PdAg [C2/m]; DFT-r2SCAN; E_hull: 8 meV per atom; cohesive energy per atom: 3.55 eV/atom; total density of states (TDOS) at E_F: 0.35 per eV per atom; band-structure Sommerfeld coefficient γ_band: 1.66 mJ/(mol K²); volumetric mass density: 11.12 g/cm3
Pd6In2Bi [P-62m]; DFT-r2SCAN; E_hull: 85 meV per atom; cohesive energy per atom: 3.91 eV/atom; total density of states (TDOS) at E_F: 0.36 per eV per atom; band-structure Sommerfeld coefficient γ_band: 7.65 mJ/(mol K²); volumetric mass density: 11.36 g/cm3; energy of formation including the spin-orbit interaction: -0.372 eV/atom
sodium hexahydroxogermanate(IV) (Na2Ge(OH)6) [P-3]; a learned potential, harmonic, at constant volume, without any electrons' part, on a structure that the potential relaxed and DFT didn't; harmonic phonon heat capacity at 298 K calculated with a machine-learned potential: 213 J/(mol K)
SrPtZn2Al [Imm2]; DFT-r2SCAN; E_hull: 71 meV per atom; cohesive energy per atom: 3.40 eV/atom; total density of states (TDOS) at E_F: 0.45 per eV per atom; band-structure Sommerfeld coefficient γ_band: 5.30 mJ/(mol K²); volumetric mass density: 7.27 g/cm3; energy of formation including the spin-orbit interaction: -0.583 eV/atom
ScCo4Au [F-43m]; PBEsol+DMFT; coefficient of the T-linear term in the electronic heat capacity: 100.38 mJ/(mol K²)
Sc2SeS [R3m]; DFT-r2SCAN; E_hull: 39 meV per atom; cohesive energy per atom: 5.36 eV/atom; total density of states (TDOS) at E_F: 0.14 per eV per atom; band-structure Sommerfeld coefficient γ_band: 1.28 mJ/(mol K²); volumetric mass density: 4.39 g/cm3
zincblende cobalt mononitride (CoN), (110)-plane biaxial strain: +2%; PBEsol+DMFT; coefficient of the T-linear term in the electronic heat capacity: 5.290 mJ/(mol K²)
GdFeO3-type barium zirconium trisulfide (BaZrS3), element: Ba; r2SCAN, harmonic, at constant volume; harmonic heat capacity C_V at 298 K (r2SCAN): 116.0 J/(mol K) [lab value: heat capacity = 125.6 J/(mol K) (powder, 298.15 K, low-temperature calorimetry)]
K3Ce3HgSe8 [C2/m]; r2SCAN+rVV10; E_hull: 85 meV per atom; cohesive energy per atom: 4.13 eV/atom; total density of states (TDOS) at E_F: 0.74 per eV per atom; band-structure Sommerfeld coefficient γ_band: 26.2 mJ/(mol K²); volumetric mass density: 4.85 g/cm3; energy of formation including the spin-orbit interaction: -1.584 eV/atom
Sr2MgPt3Ga4 [P-4m2]; DFT-r2SCAN; E_hull: 66 meV per atom; cohesive energy per atom: 4.17 eV/atom; total density of states (TDOS) at E_F: 0.54 per eV per atom; band-structure Sommerfeld coefficient γ_band: 12.7 mJ/(mol K²); volumetric mass density: 8.67 g/cm3; energy of formation including the spin-orbit interaction: -0.784 eV/atom
Sc2Pt2Al [Immm]; DFT-r2SCAN; E_hull: 64 meV per atom; cohesive energy per atom: 5.80 eV/atom; total density of states (TDOS) at E_F: 0.51 per eV per atom; band-structure Sommerfeld coefficient γ_band: 6.05 mJ/(mol K²); volumetric mass density: 9.24 g/cm3; energy of formation including the spin-orbit interaction: -1.194 eV/atom
Cr5Rh6Sn [Immm]; DFT-r2SCAN; cohesive energy per atom: 4.66 eV/atom; total density of states (TDOS) at E_F: 0.82 per eV per atom; band-structure Sommerfeld coefficient γ_band: 23.2 mJ/(mol K²); volumetric mass density: 9.76 g/cm3; energy of formation including the spin-orbit interaction: -0.212 eV/atom
nickel monoboride (NiB) [I4_1/amd]; DFT-r2SCAN; lowest optical phonon frequency at Γ (imaginary shown as negative): 136.0 cm^-1; α_V/3 (300 K): 9.262 ppm/K; Grüneisen parameter at room temperature: 1.912; heat capacity C_p at room temperature: 38.46 J/(mol K); third-law entropy at 298.15 K: 35.72 J/(mol K) [lab value: NiB (Cmcm): heat capacity = 34.63 J/(mol K) (298.15 K), standard entropy = 30.1 J/(mol K) (298 K)]
SrTiN2 [P4/nmm]; r2SCAN, harmonic, at constant volume; harmonic heat capacity C_V at 298 K (r2SCAN): 76.8 J/(mol K)
Ti4WC5 [R-3m], element: W; a learned potential, harmonic, on a structure that the potential relaxed and DFT didn't; upper edge divided by lower edge of the lowest-frequency gap in the phonon spectrum computed with a machine-learning force field (1 without a gap): 1.23; ZPE (MLIP): 82.1 meV per atom; vibrational entropy at 298 K from a machine-learning potential: 140 J/(mol K); W phonon band center (MLIP): 136 cm^-1; MLIP-predicted per-axis RMS thermal displacement of W atoms at 298 K: 0.052 Å
brenkite (Ca2(CO3)F2); DFT-r2SCAN; phonon contribution to the entropy (T = 50 K): 10.4 J/(mol K); phonon contribution to the entropy (T = 100 K): 41.6 J/(mol K); phonon contribution to the entropy (T = 200 K): 108.8 J/(mol K); phonon contribution to the entropy (T = 298 K): 162.4 J/(mol K); phonon contribution to the entropy (T = 600 K): 275.2 J/(mol K); phonon contribution to the entropy (T = 1000 K): 368.8 J/(mol K)